Ag2In2TeSe3 in C2, (001) surface, ending in Se over In and, on the other side, ending in Ag over Te by r2SCAN+rVV10 => mean E_surf 0.43 J/m², mean tensile surface stress τ (in-plane average) 0.3 N/m
Ti3ZnIn2 in P4/mmm by r2SCAN => density of states within about 0.4 eV of the Fermi energy 0.860 states/eV per atom, highest zone-center phonon frequency of the computed cell 271.3 cm-1
PbTi(PO4)2 in #15, holes by HSE06 + spin-orbit coupling => 900 K Seebeck coefficient when doped to 1e+18 carriers per cubic centimeter 796 μV/K, 900 K Seebeck coefficient when doped to 1e+19 carriers per cubic centimeter 598 μV/K, 900 K Seebeck coefficient when doped to 1e+20 carriers per cubic centimeter 399 μV/K, 900 K Seebeck coefficient when doped to 1e+21 carriers per cubic centimeter 196 μV/K
HfZrTaSe6 in #8 by r2SCAN+D3(BJ) => mean distance between the selenium site and the 3 closest atoms 2.648 Å
SrPb2NpO8 in #65 by r2SCAN => electron effective mass along c 0.43 m_e, electron effective mass along b 1.1 m_e, effective electron mass in the a direction 1.8 m_e
β-copper pyrovanadate in #15 by r2SCAN => fraction of the positive contribution to thermal expansion canceled by modes with negative Grüneisen parameters at room temperature (r2SCAN) 47 %, mean linear thermal expansion coefficient at room temperature within the full quasi-harmonic approximation (r2SCAN) 3.0 ppm/°C, mean (∂P/∂T)_V (300–1000 K, r2SCAN) 0.78 MPa/K; vs expt.: linear thermal expansion coefficient -3.7 10⁻⁶/K (295 to 723 K, high-temperature X-ray diffraction)
BaPtSn2 in #166 by PBEsol => calculated bandgap energy 0.00 eV
antimonselite (antimony selenide), substitutional tellurium on the antimony site (Te_Sb), 4c (0.03, 0.25, 0.17) by r2SCAN+rVV10 with HSE06 band edges (remark: further charges may be stable) => E(1+/1-) - E_VBM 0.81 eV, E_CBM - E(1+/1-) 0.60 eV
NaTeF5 (sodium pentafluorotellurate(IV)) in #62 by r2SCAN => Vzz(Na) 0.92 ×10²¹ V/m², EFG asymmetry parameter η at the Na site 0.27, abs(CQ) for Na 2.31 MHz, highest Na NQR frequency 1.17 MHz, Vzz(Te) -38.9 ×10²¹ V/m², EFG asymmetry parameter η at the Te site 0.02
R-3m Sb(0001) on Ibam SiSe2(100) by r2SCAN+rVV10 with HSE06 band edges (remark: this method failed a lab check: a barrier's change between two metals on one substrate) => n-type Schottky barrier height 0.60 eV, p-type Schottky barrier height 2.06 eV
NiPd2Sn4 in #8, -4.5% biaxial strain parallel to (010) by MACE-MPA-0 (machine-learned potential) => E_strained − E_unstrained 34.27 meV atom⁻¹, mean in-plane stress (negative in compression) -6.691 GPa
Li2LaPuF8 in I-4 by r2SCAN => total magnetic moment per atom 0.42 μB/atom
LuSbSe in #139 by HISS => volume 24.3 Å³/atom
Hf2Zr6Pd3Ag in #123 by r2SCAN => ρλ product along the least favorable axis 35.5 ×10⁻¹⁶ Ω m²
CuC6O4N8H4 in #2 by r2SCAN+rVV10 => mean net atomic charge of Cu from Bader analysis 1.25 e, mean net atomic charge of C from Bader analysis 0.98 e, mean net atomic charge of O from Bader analysis -0.53 e, mean net atomic charge of N from Bader analysis -0.70 e, mean net atomic charge of H from Bader analysis 0.14 e
CsGaSe2-mC64 in C2/c by r2SCAN+rVV10 => m*_DOS (electrons) 0.27 m_e, NC (300 K) 3.5e+18 cm^-3, CB1–CB2 separation 0.30 eV, effective mass (holes) 1.4 m_e, mdh* 3.0 m_e, effective DOS Nv (T = 300 K) 1.3e+20 cm^-3